{"compound": "Ca2Zn7F18", "space_group": "P-1", "method": "r²SCAN", "elastic tensor component C11 [GPa]": 123, "elastic tensor component C12 [GPa]": 58.3, "elastic tensor component C13 [GPa]": 39.5, "elastic tensor component C22 [GPa]": 111, "elastic tensor component C23 [GPa]": 53.1, "elastic tensor component C33 [GPa]": 81.3}
{"compound": "ScY2S3(10-12) slab", "space_group": "P-3m1, #164", "method": "r²SCAN", "work function [eV]": 2.46}
{"compound": "PdAl2", "space_group": "Fm-3m", "method": "MEAM (force field)", "volume per atom [Å3/atom]": 15.7}
{"compound": "silver indium tungstate", "space_group": "P2/c, #13", "method": "r²SCAN", "volume per atom [Å3/atom]": 12.6, "measured": "volume = 12.95 Å³/atom (diffraction)"}
{"compound": "PtCaSb", "space_group": "Pnma, #62", "method": "r²SCAN", "Ca 3d projected DOS at the Fermi level (states/eV per Ca atom)": 0.30, "Pt 5d projected DOS at the Fermi level (states/eV per Pt atom)": 0.32, "Sb 5s projected DOS at the Fermi level (states/eV per Sb atom)": 0.028, "Sb 5p projected DOS at the Fermi level (states/eV per Sb atom)": 0.49}
{"compound": "Ca4SbTe3", "space_group": "Pm-3m, #221", "method": "r2SCAN+rVV10", "Sb-site V_zz [×10²¹ V/m²]": 0.00, "Te-site V_zz [×10²¹ V/m²]": -2.66, "η_Q(Te)": 0.00}
{"compound": "Nb2Ga3Al4", "space_group": "C2/m", "method": "r²SCAN", "R(450 nm) [%]": 56, "R(550 nm) [%]": 55, "R(633 nm) [%]": 53, "R(650 nm) [%]": 53}
{"compound": "Sn7Fe2La3", "space_group": "Cmmm, #65", "method": "r²SCAN", "DOS(E_F) (with SOC) [per eV per atom]": 0.55}
{"compound": "Co2FeW", "space_group": "Fm-3m, #225", "method": "r²SCAN", "W local moment [μ_B]": 0.04, "Fe local moment [μ_B]": 3.11, "Co local moment [μ_B]": 1.70}
{"compound": "GdKTeSe", "space_group": "R3m, #160", "method": "r2SCAN+rVV10 shifted to the HSE06 gap", "ordinary index n_o at 589 nm (E ⊥ c)": 2.81, "index of refraction for c-polarized light (589 nm)": 2.50}
{"compound": "Al3ZnFe2", "space_group": "P4/mmm, #123", "method": "r²SCAN", "ΔE_f [eV atom⁻¹]": -0.13}
{"compound": "Ga3Pt4La2Sb", "space_group": "P-4m2, #115", "method": "r²SCAN", "DOS(E_F) [per eV per atom]": 0.50}
{"compound": "BiAgSrSe3", "space_group": "P21/m, #11", "method": "r2SCAN + SOC", "VB spin splitting [meV]": 0.00, "linear-in-k valence-band spin-splitting parameter [eV Å]": 0.00, "magnitude of the conduction-band spin splitting [meV]": 0.00, "k-linear conduction-band spin-splitting coefficient [eV Å]": 0.00}
{"compound": "Sr2ZnTe2F2", "space_group": "P-4m2", "system": "+2.4% biaxial strain in the (100) plane", "method": "LDA", "volume per atom [Å3/atom]": 23.4}
{"compound": "strontium hexafluoroplumbate", "space_group": "R-3, #148", "method": "SG4", "lowest q = 0 optical phonon frequency ν_opt (minus sign if imaginary) [1/cm]": 39.14}
{"compound": "cesium cobalt trichloride", "space_group": "P63/mmc, #194", "method": "r2SCAN+U+rVV10 shifted to the HSE06 gap", "absorption threshold for vertical transitions at α = 1 μm⁻¹ [eV]": 4.47, "calculated offset of the absorption onset above the band gap [eV]": 0.12, "absorption threshold for vertical transitions at α = 10 μm⁻¹ [eV]": 5.25, "optical absorption coefficient for vertical transitions at a wavelength of 589 nm [per μm]": 0.00, "theoretical maximum power conversion efficiency of a 0.5 μm thick solar cell from direct absorption [%]": 0.0}
{"compound": "Bi4RuBr2", "space_group": "C2/m, #12", "method": "r2SCAN+rVV10", "volume per atom [Å3/atom]": 31.4}
{"compound": "CaMg4Ag2", "space_group": "P42/mnm", "method": "r²SCAN", "absorption cross section per unit volume of a small sphere in water from 400 to 700 nm [μm²/μm³]": 16, "absorption cross section per unit volume of a small sphere in water from 700 to 1350 nm [μm²/μm³]": 3.1}
{"compound": "MnFe2GaN", "space_group": "C2/m", "method": "r²SCAN", "DOS(E_F) [per eV per atom]": 0.52}
{"compound": "ZnCaSr4", "space_group": "P4/mmm, #123", "method": "HSE", "DOS within ~0.2 eV of E_F [states/eV per atom]": 0.928}
{"compound": "NaSn(C2O4)F·H2O", "space_group": "P-1, #2", "method": "r2SCAN+rVV10", "hole band mass in a direction inclined at 15° to [100] [m_e]": 1.2, "hole effective mass along a direction 23° from [110] [m_e]": 3.2, "hole effective mass at 8° from the normal to the ab plane [m_e]": 9.3}
{"compound": "AlGa2AuLa", "space_group": "Imm2, #44", "method": "r²SCAN", "number of electrons in occupied 4s states per Ga atom": 1.1, "occupied Ga 4s band center relative to the Fermi level [eV]": -6.70, "number of electrons in occupied 4p states per Ga atom": 2.2, "occupied Ga 4p band center relative to the Fermi level [eV]": -3.22, "number of electrons in occupied 3p states per Al atom": 2.1, "occupied Al 3p band center relative to the Fermi level [eV]": -3.48}
{"compound": "Tl2NaCsBr8", "space_group": "I-4, #82", "method": "r2SCAN+rVV10", "calculated smallest same-k valence-to-conduction gap with SOC [eV]": 1.82}
{"compound": "Tl5Na3", "space_group": "I4/mmm, #139", "method": "r²SCAN", "width of the energy range where the principal components of Re ε differ in sign [eV]": 0.00, "average interband ε₂ between 800 and 2500 nm": 41}